Calculated properties

HSE06 hybrid DFT predicts that triclinic Lu(ClO4)3·3H2O (P-1, triclinic) has a computed direct band gap of 7.92 eV and a computed electronic band gap E_g with SOC included of 7.89 eV.

HSE06 hybrid DFT gives monoclinic YMoN3 (C2/c, monoclinic) a computed direct band gap of 3.20 eV and a computed electronic band gap E_g with SOC included of 2.98 eV.

HSE06 hybrid DFT gives tetragonal Sr5Se14 (P-4, tetragonal) a computed direct band gap of 1.54 eV.

r2SCAN0 gives monoclinic Ca2Zr3O8 (C2/m, monoclinic) a computed direct band gap of 6.72 eV, a density of 4.35 g/cm³ and an energy above the lowest-energy combination of other phases of 64 meV per atom.

HSE06 hybrid DFT gives SrPb2US6 (R3) a computed direct band gap of 2.13 eV, a computed electronic band gap E_g with SOC included of 1.63 eV and a computed lowest direct bandgap including spin-orbit interaction of 1.80 eV.

HSE06 hybrid DFT gives InS2BrO8 (C2/m) a computed direct band gap of 3.96 eV and a computed electronic band gap E_g with SOC included of 3.96 eV.

HSE06 hybrid DFT gives Sr2Sc2O5 (Cmce) a computed direct band gap of 4.94 eV, a computed electronic band gap E_g with SOC included of 4.89 eV, a density of 5.03 g/cm³ and an energy above the lowest-energy combination of other phases of 212 meV per atom.

r2SCAN meta-GGA predicts that Sn3(PO4)2 (C2/c) has a computed direct band gap of 3.17 eV and a computed electronic band gap E_g with SOC included of 2.72 eV.

HSE06 hybrid DFT gives monoclinic Zn2Mn3O8 (C2/m, monoclinic) a computed direct band gap of 3.10 eV.

HSE06 hybrid DFT gives Zn3MoN4 (Pmn21) a computed direct band gap of 3.68 eV, a computed electronic band gap E_g with SOC included of 3.39 eV, a density of 5.93 g/cm³ and an energy above the lowest-energy combination of other phases of -69 meV per atom.

HSE06 hybrid DFT predicts that monoclinic K2CaNpTe4 (P2/m, monoclinic) has a computed direct band gap of 1.27 eV.

r2SCAN meta-GGA gives rhombohedral K3WO5 (R-3m, rhombohedral) a computed direct band gap of 1.72 eV.

r2SCAN+rVV10 predicts that monoclinic CsK2Na3Br6 (C2/m, monoclinic) has a computed direct band gap of 4.75 eV.

HSE06 hybrid DFT gives triclinic BiFe2Si2O9 (P1, triclinic) a computed direct band gap of 2.28 eV and a computed electronic band gap E_g with SOC included of 2.12 eV.

GW (G0W0@r2SCAN) gives Al2AsP (I-42d) a computed direct band gap of 2.52 eV, a quasi-particle pole strength at the valence band top of 0.78, a quasi-particle pole strength at the conduction band bottom of 0.80, a computed electronic band gap E_g with SOC included of 2.47 eV and a computed lowest direct bandgap including spin-orbit interaction of 2.47 eV.

When ZnIn2Te4 (I-4) is measured, the band gap is 1.4 eV (indirect, photoconductivity). When ZnIn2Te4 (phase not stated) is measured, the smallest direct gap is 1.87 eV (300 K, unpolarized reflection). HSE06 hybrid DFT gives tetragonal ZnIn2Te4 (zinc indium telluride) (I-42m, tetragonal) a computed direct band gap of 1.45 eV, a computed electronic band gap E_g with SOC included of 1.14 eV and a computed lowest direct bandgap including spin-orbit interaction of 1.14 eV.

HSE06 hybrid DFT gives trigonal La2Ga2BrCl (P3m1, trigonal) a computed direct band gap of 1.11 eV, a computed electronic band gap E_g with SOC included of 0.06 eV and a computed lowest direct bandgap including spin-orbit interaction of 1.10 eV.

Experiment gives MgTi2O5 (Cmcm) a band gap of 3.6 eV (298 K). an optimally tuned hybrid predicts that pseudobrookite magnesium dititanate (single point on the r2SCAN geometry) has a computed direct band gap of 5.07 eV.

r2SCAN meta-GGA predicts that tetragonal Ba2S3 (I4_1md, tetragonal) has a computed direct band gap of 1.87 eV.

HSE06 hybrid DFT gives tetragonal Ca2AlO3Cl (P4/nmm, tetragonal) a computed direct band gap of 6.58 eV.

r2SCAN meta-GGA predicts that orthorhombic Sc2TiO5 (Cmc2_1, orthorhombic) has a computed direct band gap of 3.75 eV.

HSE06 hybrid DFT gives monoclinic Na2Zn(OH)4 (sodium tetrahydroxozincate(II)) (P2_1/c, monoclinic) a computed direct band gap of 5.21 eV and a computed electronic band gap E_g with SOC included of 5.21 eV.

HSE06 hybrid DFT predicts that trigonal MgBe2P2 (P-3m1, trigonal) has a computed direct band gap of 3.51 eV and a computed electronic band gap E_g with SOC included of 1.27 eV.

HSE06, corrected for spin-orbit coupling gives TlGaTe2 (I4/mcm) a computed direct band gap of 0.81 eV.

HSE06 hybrid DFT predicts that RbNaCeF6 (P-31c) has a computed direct band gap of 5.52 eV, a computed electronic band gap E_g with SOC included of 5.37 eV and a computed lowest direct bandgap including spin-orbit interaction of 5.37 eV.

HSE06 hybrid DFT predicts that monoclinic NaNd2RuO6 (P2_1/c, monoclinic) (remark: 4f levels left out) has a computed direct band gap of 2.87 eV.

r2SCAN meta-GGA predicts that orthorhombic BaTe2O6 (Cmcm, orthorhombic) has a computed direct band gap of 2.93 eV and a computed electronic band gap E_g with SOC included of 2.52 eV.

HSE06+D3 predicts that tetragonal SrSiAs2 (I-42d, tetragonal) has a computed direct band gap of 1.34 eV and a density of 4.62 g/cm³.

Experimentally, In4Te3 (Pnnm) has a band gap of 0.48 eV. RPBE predicts that orthorhombic In4Te3 (tetraindium tritelluride) (Pnnm, orthorhombic) has a computed direct band gap of 0.19 eV.

HSE06 hybrid DFT gives cubic Cs2NaNdBr6 (Fm-3m, cubic) (remark: 4f levels left out) a computed direct band gap of 5.30 eV.

Experimentally, KPb2Cl5 (P21/c) has a band gap of 4.79 eV (monoclinic). TASK gives monoclinic KPb2Cl5 (potassium lead chloride) (P2_1/c, monoclinic) (at the r2SCAN+rVV10 geometry) (remark: it relaxed far from the starting structure) a computed direct band gap of 5.27 eV.

HSE06 hybrid DFT predicts that monoclinic Tm2OS2 (P2_1/c, monoclinic) (remark: 4f levels left out) has a computed direct band gap of 3.76 eV.